Computed values

NbCo4Zn (No. 216) | r2SCAN | volume dependence of the magnetic moment, ∂ln m/∂ln V 1.64 | B 178 GPa
Ti5Ru3 (No. 123) | r2SCAN | 450 nm reflectance 60 % | 550 nm reflectance 58 % | 633 nm reflectance 58 % | 650 nm reflectance 57 %
Ta3Nb2W (Imma) | r2SCAN | plasma energy 7.17 eV | square root of the mean-square Fermi velocity 5.66 ×10⁵ m/s | resistivity–mean free path product (ρλ) 5.77 ×10⁻¹⁶ Ω m² | plasma frequency along the direction where it is lowest 6.38 eV | Drude plasma energy (maximum over directions) 7.92 eV | ρ_0λ along the best axis 4.70 ×10⁻¹⁶ Ω m²
rock-salt gallium(III) nitride, [001] axis strained uniaxially by +2% | r2SCAN | average volume per atom 9 Å³ per atom [measured: unstrained GaN (P63mc): volume = 11.52 Å³/atom (diffraction)]
V4Fe3Ru2 (No. 164) | r2SCAN | Curie point 633 K | molecular-field ordering temperature 1130 K | paramagnetic Curie–Weiss temperature 654 K
ZnIn2Cl4 (No. 4) | r2SCAN+rVV10 | calculated VBM–CBM gap 2.9 eV
Cr2IrAl2B2 (No. 65) | r2SCAN with spin–orbit coupling | spin part of the magnetisation 0.13 T
KFeP (No. 129) | HSE06 | calculated VBM–CBM gap 0.0 eV
La4Si2O7S3 (No. 141), oxygen vacancy defect, 16h position, fractional coordinates 0, 0.03, 0.17 | r2SCAN with HSE06 band edges (remark: further charges may be stable) | E(2+/0) - E_VBM 1.91 eV | E_CBM - E(2+/0) 1.84 eV
Y2Be2SiO7 (No. 113) | r2SCAN | principal component of the electric field gradient at the silicon site 0.24 ×10²¹ V/m² | Si quadrupolar asymmetry parameter η_Q 0.00
Al3Ga2Sb2As3 (No. 8), biaxially strained by -1% in the (001) plane | PBEsol | strain energy per atom 1.822 meV per atom | average of the two in-plane principal stresses (tension taken as positive) -1.178 GPa
beta-gallium(III) oxide | PBE0 | calculated VBM–CBM gap 4.9 eV [measured: band gap = 4.8 eV (β, 298 K)]
YNiRh (No. 74) | r2SCAN | stiffness coefficient c11 216 GPa | stiffness coefficient c12 98.3 GPa | stiffness coefficient c13 132 GPa | stiffness coefficient c22 235 GPa | stiffness coefficient c23 111 GPa | stiffness coefficient c33 196 GPa
Sc2ZrCu (P4/mmm) | r2SCAN | energy width ΔE of the hyperbolic window 0.00 eV | average interband ε₂ between 800 and 2500 nm 36
Ag4ZnPd3O8 (No. 12) | r2SCAN | incompressibility 134 GPa
HfZrTiPd4As4 (No. 6) | r2SCAN with spin–orbit coupling (remark: The undoped crystal's own electrons and holes change the coefficient by 10 μV/K or more up to 10²⁰ per cm³ at 300 K, up to 10²¹ at 600 K and up to 10²¹ at 900 K, and the second set's often at heavier doping and lower temperature too. Those values hang on the overlap, and on giving electrons and holes the same relaxation time. r2SCAN can close a real gap. HSE06 gives these bands no gap) | 300 K thermoelectric power (TEP) without doping 5 μV/K | 600 K thermoelectric power (TEP) without doping 14 μV/K | 900 K thermoelectric power (TEP) without doping 24 μV/K
K3TlNp2Se6 (No. 12) | r2SCAN+rVV10 shifted to the HSE06 gap | RI at 589 nm (13° from the c axis) 2.41 | index of refraction at 26° to the a-axis for a wavelength of 589 nm 2.60 | real part of the refractive index for E ∥ b at 589 nm 2.80
AgCu5S4 (Pmmn) | r2SCAN | optical absorption per unit volume of a small spherical particle in water between 400 and 700 nm 8.6 μm²/μm³ | optical absorption per unit volume of a small spherical particle in water between 700 and 1350 nm 19 μm²/μm³
Tl2Sn2Se3 (No. 12) | r2SCAN+rVV10 | principal component of the electric field gradient at the thallium site -8.98 ×10²¹ V/m² | Tl quadrupolar asymmetry parameter η_Q 0.31 | principal component of the electric field gradient at the tin site -14.1 ×10²¹ V/m² | Sn quadrupolar asymmetry parameter η_Q 0.01
Zn5HgSe3Te3 (No. 156), at a pressure of 0.5 GPa | PBEsol | direction-averaged hole mass m_h (harmonic mean) 0.148 m₀ | 50th-percentile optical transition energy 4.285 eV
AsTe3 (No. 166) | r2SCAN+rVV10 | N(E_F) with SOC 0.52 per eV per atom
K2RbBiF6 (No. 146) | r2SCAN+D3(BJ)-ATM | ⟨ε_∞⟩ 2.111 | directionally averaged long-wavelength refractive index 1.453 | linear birefringence (e-ray index minus o-ray index) -0.018
Ba0.5Sr0.5Hf0.25Ti0.75O3/NaNbO3 on NaNbO3(001) | a dielectric-dependent hybrid with spin–orbit coupling (remark: this method failed a lab check: barrier for electrons) | conduction band discontinuity ΔE_c (positive if higher in NaNbO3) -0.294 eV
CuInSeS (No. 24) | r2SCAN | incompressibility 67 GPa
hexagonal tungsten disilicide (No. 180), sodium substitutional on tungsten, 1 out of 9 | HSE06 (remark: doubtful: it includes the strain energy of another functional's geometry) | ΔE_sub 3.7 eV
Cs13Rb (No. 148) | r2SCAN | distance between the nearest cesium and rubidium atoms 5.45 Å | shortest Cs–Cs distance 5.46 Å
scheelite-type SrMoO4 (I41/a) | derived from HSE06, and from the study of self-trapping (r2SCAN, with the carrier's self-interaction removed), with any spin-orbit correction | calculated energy gap, corrected for any spin-orbit coupling, minus the depth of the self-trapped electron state below the CBM 3.64 eV
VRhSb (No. 216) | r2SCAN with spin–orbit coupling | m_L(V) with spins along the c direction -0.033 μ_B | m_orb(V) for M ∥ a -0.027 μ_B
potassium formate (No. 63) | r2SCAN | distance between the nearest hydrogen and carbon atoms 1.11 Å | distance between the nearest carbon and oxygen atoms 1.26 Å | distance between the nearest potassium and oxygen atoms 2.81 Å
TiMoMn4 (No. 216) | r2SCAN (remark: metallic, and in good metals electrons carry most of the heat) | Pugh's ratio B/G 1.24 | P-wave velocity V_P 5.43 km/s | transverse sound velocity 3.39 km/s | mean sound velocity v_m 3.73 km/s | θ_D 461 K | minimum lattice thermal conductivity 1.2 W/(m K)
Zn2GaAsS2 (Cmc21) | r2SCAN | average volume per atom 21 Å³ per atom
perovskite potassium cobalt trifluoride (No. 221) | PBE+U | elastic constant C33 121 GPa | elastic constant C44 29.8 GPa | elastic constant C66 29.8 GPa